DFT results

compound, symmetry, system, functional, result, experimental value
orthorhombic C7H3N3O4, Pbcn, -, DFT-HSE06, calculated direct band gap 3.44 eV; calculated Eg^SOC 3.36 eV, -
orthorhombic Ag1 P1 S4 Zn1, Pna2_1, -, DFT-HSE06, calculated direct band gap 3.48 eV; crystal density 3.69 g cm⁻³; energy relative to competing phases 5 meV atom⁻¹, "band gap = 2.76 eV (powder, optical gap), density = 3.829 g/cm³ (orthorhombic, calculated from X-ray cell)"
triclinic C8H11CdN9O10, P-1, -, r²SCAN+rVV10, calculated direct band gap 2.08 eV, -
SbTeSe4, P-1, -, r²SCAN+rVV10, calculated direct band gap 0.83 eV, -
CuAuGeSe3, Cc, -, r²SCAN+rVV10, calculated direct band gap 1.25 eV, -
triclinic Hg1 I6 In2 Zn2, P-1, -, r²SCAN+rVV10, calculated direct band gap 2.03 eV; calculated Eg^SOC 1.86 eV, -
rhombohedral Eu1 O4 U1, R-3m, -, DFT-HSE06, calculated direct band gap 0.76 eV, -
orthorhombic Ba2 Bi1 In1 Se5, Cmc2_1, on the r2SCAN+rVV10 structure, evGW0, calculated direct band gap 2.48 eV, -
rhombohedral Ag1 F6 Li1 Pd2, R3, -, DFT-HSE06, calculated direct band gap 3.74 eV, -
tetragonal Mo2 O6 W1, P4_2/mnm, -, DFT-HSE06, calculated direct band gap 0.51 eV, -
orthorhombic Fe1 Hf2 La1 N4, Cmcm, -, DFT-HSE06, calculated direct band gap 0.44 eV, -
triclinic C10H11N3O3, P-1, -, DFT-HSE06, calculated direct band gap 3.34 eV; calculated Eg^SOC 3.24 eV, -